Simulation summary

1. tetragonal FePd₆Zn₂ (P4₂/mnm, #136): r2SCAN distance to the convex hull 6 meV per atom, cohesive energy per atom 3.95 eV atom⁻¹, total DOS at the Fermi energy 0.37 per eV per atom, band value of the electronic specific heat coefficient 7.74 mJ/(mol K²), ρ_calc 10.64 g cm⁻³
2. β-Cl₃Tc, two-dimensional structure, 1-layer-thick film: PBEsol+DMFT Sommerfeld coefficient 29.252 mJ/(mol K²)
3. Ag4GeP10 (R3m): r2SCAN CV at 50 K 94 J/(mol K), CV at 100 K 183 J/(mol K), CV at 200 K 284 J/(mol K), CV at 298 K 326 J/(mol K), CV at 600 K 360 J/(mol K), CV at 1000 K 369 J/(mol K)
4. trigonal PdRu₆Sn₄ (P3m1, #156), under 9 GPa: PBEsol+DMFT Sommerfeld coefficient 38.40 mJ/(mol K²)
5. Zr5In3S (P63/mcm): r2SCAN distance to the convex hull 0.0 meV per atom, cohesive energy per atom 5.06 eV atom⁻¹, total DOS at the Fermi energy 0.57 per eV per atom, band value of the electronic specific heat coefficient 12.15 mJ/(mol K²), ρ_calc 7.17 g cm⁻³
6. orthorhombic NiSbY₂ (Pnma, #62): r2SCAN distance to the convex hull 6 meV per atom, cohesive energy per atom 4.74 eV atom⁻¹, total DOS at the Fermi energy 0.76 per eV per atom, band value of the electronic specific heat coefficient 7.16 mJ/(mol K²), ρ_calc 6.15 g cm⁻³, formation energy E_f calculated with spin–orbit coupling (SOC) -0.881 eV atom⁻¹
7. tetragonal Co₃Rh₂ (I4/mmm, #139): PBEsol+DMFT Sommerfeld coefficient 62.15 mJ/(mol K²)
8. monoclinic CeK₂Pu₂S₆ (C2/m, #12): r2SCAN+rVV10 distance to the convex hull 28 meV per atom, cohesive energy per atom 4.89 eV atom⁻¹, total DOS at the Fermi energy 0.89 per eV per atom, band value of the electronic specific heat coefficient 23.1 mJ/(mol K²), ρ_calc 4.67 g cm⁻³, formation energy E_f calculated with spin–orbit coupling (SOC) -1.975 eV atom⁻¹
9. O'3-NaNiO₂: r2SCAN+U CV at 50 K 5.2 J/(mol K), CV at 100 K 26.0 J/(mol K), CV at 200 K 60.0 J/(mol K), CV at 298 K 77.2 J/(mol K), CV at 600 K 93.2 J/(mol K), CV at 1000 K 97.2 J/(mol K)
10. TbNbO4 (C2/c): r2SCAN, harmonic, at constant volume molar heat capacity at constant volume at 298 K (harmonic, r²SCAN) 113.4 J/(mol K)
11. tetragonal ZnZr₃ (P4/mmm, #123): r2SCAN distance to the convex hull 29 meV per atom, cohesive energy per atom 4.77 eV atom⁻¹, total DOS at the Fermi energy 1.01 per eV per atom, band value of the electronic specific heat coefficient 9.56 mJ/(mol K²), ρ_calc 6.69 g cm⁻³
12. tetragonal RuSi₂ (P4/mmm, #123): PBEsol+DMFT Sommerfeld coefficient 1.926 mJ/(mol K²)
13. tetragonal CaS₂ (I4/mcm, #140): PET-OMAD-S (machine-learned potential) wavenumber of the lowest-lying optical phonon at the Brillouin zone centre (negative if imaginary) 97.08 cm⁻¹, average linear thermal expansion coefficient at 300 K 16.71 ppm/K, linear thermal expansion coefficient perpendicular to the c axis at 300 K 11.27 ppm/K, linear expansion coefficient α∥c at 300 K 27.59 ppm/K, thermodynamic Grüneisen parameter γth at 300 K 1.540, heat capacity Cp at 300 K 69.24 J/(mol K)
14. hexagonal In₄Mg₅ (P6₃/mcm, #193): r2SCAN distance to the convex hull 53 meV per atom, cohesive energy per atom 2.10 eV atom⁻¹, total DOS at the Fermi energy 0.37 per eV per atom, band value of the electronic specific heat coefficient 7.83 mJ/(mol K²), ρ_calc 4.63 g cm⁻³
15. monoclinic Cu₂HgSSiTe₃ (Cm, #8): r2SCAN+rVV10 vibrational entropy S_vib at T = 50 K 59.2 J/(mol K), vibrational entropy S_vib at T = 100 K 135.2 J/(mol K), vibrational entropy S_vib at T = 200 K 244.0 J/(mol K), vibrational entropy S_vib at T = 298 K 316.8 J/(mol K), vibrational entropy S_vib at T = 600 K 451.2 J/(mol K), vibrational entropy S_vib at T = 1000 K 552.0 J/(mol K)
16. monoclinic Co(H₂PO₄)₂·2H₂O (P2₁/c, #14): r2SCAN+U+rVV10 CV at 50 K 44 J/(mol K), CV at 100 K 103 J/(mol K), CV at 200 K 191 J/(mol K), CV at 298 K 256 J/(mol K), CV at 600 K 370 J/(mol K), CV at 1000 K 435 J/(mol K)
17. a-In₀.₈₄Sn₀.₀₆Ga₀.₀₅Zn₀.₀₅O₁.₅₀₅: r2SCAN+rVV10 (remark: a learned potential made the glass) vibrational entropy at 300 K 2.68 k_B per atom, ZPE 60.5 meV per atom
18. CoBi₃ (Bi → In substitution at 2 of 24 Bi sites): r2SCAN volume change on formation from the elements -11.0 %, formation energy (E_form) 0.144 eV/atom, reaction energy for formation from competing phases 0.15 eV/atom
19. monoclinic Co₂Ga₅Sc₄ (P2/m, #10): r2SCAN distance to the convex hull 114 meV per atom, cohesive energy per atom 4.10 eV atom⁻¹, total DOS at the Fermi energy 0.51 per eV per atom, band value of the electronic specific heat coefficient 13.3 mJ/(mol K²), ρ_calc 5.67 g cm⁻³
20. cubic Be₃₂OSe₃₁ (P4̄3m, #215), element: O: r2SCAN, harmonic, at constant volume molar heat capacity at constant volume at 298 K (harmonic, r²SCAN) 1261 J/(mol K)
21. tetragonal BeSb₂Sn (I4̄2d, #122): r2SCAN+rVV10, harmonic, at constant volume molar heat capacity at constant volume at 298 K (harmonic, r²SCAN) 89.2 J/(mol K)
22. tetragonal CuN₂P (I4̄2d, #122): r2SCAN vibrational entropy S_vib at T = 50 K 4.4 J/(mol K), vibrational entropy S_vib at T = 100 K 16.8 J/(mol K), vibrational entropy S_vib at T = 200 K 41.6 J/(mol K), vibrational entropy S_vib at T = 298 K 64.0 J/(mol K), vibrational entropy S_vib at T = 600 K 117.2 J/(mol K), vibrational entropy S_vib at T = 1000 K 163.6 J/(mol K)
23. ScRh2In (Fm-3m): r2SCAN distance to the convex hull 0.0 meV per atom, cohesive energy per atom 5.25 eV atom⁻¹, total DOS at the Fermi energy 0.16 per eV per atom, band value of the electronic specific heat coefficient 1.52 mJ/(mol K²), ρ_calc 9.30 g cm⁻³
24. tetragonal B₂CoLaRu (I4̄m2, #119): r2SCAN distance to the convex hull 34 meV per atom, cohesive energy per atom 5.95 eV atom⁻¹, total DOS at the Fermi energy 0.24 per eV per atom, band value of the electronic specific heat coefficient 2.85 mJ/(mol K²), ρ_calc 7.30 g cm⁻³
25. YTi3Fe8 (R3m): r2SCAN distance to the convex hull 29 meV per atom, cohesive energy per atom 4.76 eV atom⁻¹, total DOS at the Fermi energy 0.57 per eV per atom, band value of the electronic specific heat coefficient 16.1 mJ/(mol K²), ρ_calc 6.64 g cm⁻³
26. tetragonal ordered CuIn₀.₅Ga₀.₅S₂ (I4̄, #82): r2SCAN average linear thermal expansion coefficient at 300 K 8.471 ppm/K, thermodynamic Grüneisen parameter γth at 300 K 1.087, heat capacity Cp at 300 K 91.36 J/(mol K), entropy S at T = 298.15 K 125.80 J/(mol K)
27. α-BaZn2As2 (Pnma): r2SCAN, harmonic, at constant volume molar heat capacity at constant volume at 298 K (harmonic, r²SCAN) 120.0 J/(mol K)
28. monoclinic As₄Fe₄Zr₃ (Pm, #6): r2SCAN distance to the convex hull 104 meV per atom, cohesive energy per atom 4.94 eV atom⁻¹, total DOS at the Fermi energy 0.29 per eV per atom, band value of the electronic specific heat coefficient 7.5 mJ/(mol K²), ρ_calc 7.11 g cm⁻³
29. orthorhombic AgO₆Pd₃ (Cmmm, #65): r2SCAN distance to the convex hull 0.0 meV per atom, cohesive energy per atom 3.71 eV atom⁻¹, total DOS at the Fermi energy 0.20 per eV per atom, band value of the electronic specific heat coefficient 4.8 mJ/(mol K²), ρ_calc 7.60 g cm⁻³
30. amorphous Ge23Se48Te29: r2SCAN+rVV10 (remark: a learned potential made the glass) vibrational entropy at 300 K 5.24 k_B per atom, ZPE 24.9 meV per atom
31. cubic Laves phase Cr₂Zr: PET-OMAD-S (machine-learned potential) wavenumber of the lowest-lying optical phonon at the Brillouin zone centre (negative if imaginary) 185.3 cm⁻¹, average linear thermal expansion coefficient at 300 K 8.480 ppm/K, thermodynamic Grüneisen parameter γth at 300 K 1.614, heat capacity Cp at 300 K 70.20 J/(mol K), entropy S at T = 298.15 K 87.69 J/(mol K) [experiment: linear thermal expansion coefficient 10.3 10⁻⁶/K (298 to 1073 K, high-temperature X-ray diffraction); Zr0.3333Cr0.6667 (alloy, P63/mmc): standard entropy 28.46 J/(mol K) (298 K, relaxation calorimetry from 1.8 K)]
32. Ba3Au2Ge2 (Immm): r2SCAN distance to the convex hull 83 meV per atom, cohesive energy per atom 3.64 eV atom⁻¹, total DOS at the Fermi energy 0.51 per eV per atom, band value of the electronic specific heat coefficient 8.47 mJ/(mol K²), ρ_calc 7.10 g cm⁻³, formation energy E_f calculated with spin–orbit coupling (SOC) -0.675 eV atom⁻¹